Computed values

## tetragonal CaIr4P3 [#123]
DFT (r2SCAN) results
ħω_p (intraband, unscreened): 3.87 eV
smallest principal Drude plasma energy ħω_p: 3.42 eV
energy of the lowest-lying plasmon: 21.54 eV
solar absorptance αs (opaque): 49 %
visible transmittance T_vis at a film thickness of 10 nm: 22 %
width of the energy range where the principal components of Re ε differ in sign: 0.00 eV

## trigonal TlCdAsCl6 [#149]
r²SCAN+rVV10 results
shortest As–Cl bond length: 2.51 Å
shortest Cd–Cl bond length: 2.63 Å
shortest Tl–Cl bond length: 3.14 Å

## trigonal Cd3Mg3Se5Te [#156]
GW (G0W0@HSE06) results
computed smallest direct gap: 2.384 eV

## CsPO2H2 [Pnma]
hybrid DFT (HSE06) results
volume per atom: 19.6 Å³/atom
lab value: volume 18.31 Å³/atom (298 K, diffraction)